* monoclinic BiInF4 [No. 15], lattice fixed to that of LuInF4: HSE03+SOC calculated direct band gap 2.042 eV
* BaZn2Si2O7 [Cmcm]: SCAN0 calculated direct band gap 6.402 eV, median ħω of optical transitions 14.53 eV
* ZnCd2Se3 [P3m1], -3% uniaxial strain along [0001]: RS-DDH calculated direct band gap 1.675 eV; vs experiment: unstrained ZnCd2Se3 (alloy, P63mc): band gap 1.99 eV (295 K, photoluminescence)
* monoclinic Ba2Ag5LaSe5S [No. 8], (010) in-plane biaxial strain of +0.5%: r2SCAN50 calculated direct band gap 4.588 eV
* K2CdTiO4 [I-4]: mBEEF calculated direct band gap 4.136 eV
* tetragonal ordered Cs1.5K0.5Se [No. 115], lattice fixed to that of Cs3KS2: vdW-DF calculated direct band gap 1.960 eV
* SrLuCuS3 [Cmcm]: HSE calculated direct band gap 2.518 eV
* cubic Sr3GeO5 [No. 215]: RS-DDH calculated direct band gap 4.854 eV
* monoclinic Al2SSe2 [No. 9], ε_[001] = +1%, uniaxial: HSE calculated direct band gap 3.695 eV, mh* (harmonic average over directions) 1.615 m_e, total energy per atom referenced to zero strain 0.531 meV atom⁻¹, uniaxial normal stress (compression negative) 0.722 GPa
* monoclinic KLiSnS2 [No. 12], under an applied pressure of 2 GPa: HSE calculated direct band gap 2.513 eV
* monoclinic ordered WSe0.25Te1.75 [No. 6], ε_[100] = +2.4%, uniaxial: LDA calculated direct band gap 0.761 eV
* rhombohedral thallium(I) hexafluorophosphate [No. 148], lattice fixed to that of TlAsF6: DD-RSH-CAM calculated direct band gap 9.927 eV
* CdBr2 [P3m1]: r2SCAN+D3(BJ)-ATM calculated direct band gap 3.527 eV; vs experiment: CdBr2 (R-3m): band gap 4.5 eV
* trigonal CsPbO6I [No. 149], under an applied pressure of 10 GPa: HSE calculated direct band gap 3.461 eV
* rhombohedral KInBr3 [No. 148], lattice fixed to that of KInCl3: HSE calculated direct band gap 1.919 eV
* rhombohedral ordered Cs0.5K0.5InF3 [No. 146], (10-10)-plane biaxial strain: +2.4%, cell clamped out of plane: HSE calculated direct band gap 4.563 eV
* Mg2CdZnTe4 [P3m1]: HSE calculated direct band gap 2.045 eV
* orthorhombic RbKGaF5 [No. 47]: HISS+SOC calculated direct band gap 9.146 eV
* ZnTe [F-43m], +4.5% shear strain between [001] and [110]: DD-r2SCANH calculated direct band gap 2.322 eV; vs experiment: unstrained ZnTe (F-43m): band gap 2.3 eV (bulk)
* C4H8N2S2 [C2/c], at 4 GPa: HISS calculated direct band gap 5.664 eV
* MgZn2SeTe2 [P3m1]: mBJ calculated direct band gap 1.834 eV
* tetragonal YNbO4 [I41/a], -1.5% uniaxial strain along [001]: r²SCAN calculated direct band gap 4.492 eV; vs experiment: unstrained YNbO4 (monoclinic fergusonite, C2/c): band gap 4.55 eV (powder, UV-vis diffuse reflectance)
* orthorhombic ordered Ge0.5Si0.5O2 [No. 65]: GW (G0W0 from r2SCAN) calculated direct band gap 6.276 eV
* trigonal strontium hexafluoroplumbate [No. 149]: DD-r2SCANH calculated direct band gap 9.354 eV
* tetragonal Ag2BiGaSe4 [No. 82]: WC calculated direct band gap 1.421 eV
* trigonal arsenic [No. 164], freestanding sheet, 4 layers thick: GGA-PBEsol (remark: doubtful: the gap is so narrow that the bands may be crossed or inverted) calculated direct band gap 0.908 eV; vs experiment: bulk As (orthorhombic, Cmce): band gap 0.3 eV (approximate, electrical gap, conductivity vs temperature)
* tetragonal ordered Mg0.5Zn0.5Te [No. 115], uniaxial ε_[001] = +2.4%, ε⊥ = 0: HSE calculated direct band gap 2.381 eV
* hexagonal KGeP [No. 186]: LDA (VWN) calculated direct band gap 0.681 eV
* tetragonal germanium oxide: HSE12 calculated direct band gap 4.317 eV; vs experiment: band gap 4.68 eV (rutile)
* tetragonal cesium strontium chloride [No. 127], (100) surface plane, 11.6 Å thin film: HSE12s calculated direct band gap 6.025 eV
* triclinic ordered PbHg2Se1.5S1.5 [No. 1]: HSE (remark: doubtful: it relaxed to a cell whose proportions differ from the given one's by over 8%) calculated direct band gap 2.120 eV, mh* (harmonic average over directions) 0.911 m_e
* orthorhombic ordered MgS0.6Se0.2Te0.2 [No. 44], shear strain of +2.25% between the [100] and [010] directions: CAM-B3LYP calculated direct band gap 5.599 eV, total energy per atom referenced to zero strain 0.557 meV atom⁻¹, shear stress τ 0.314 GPa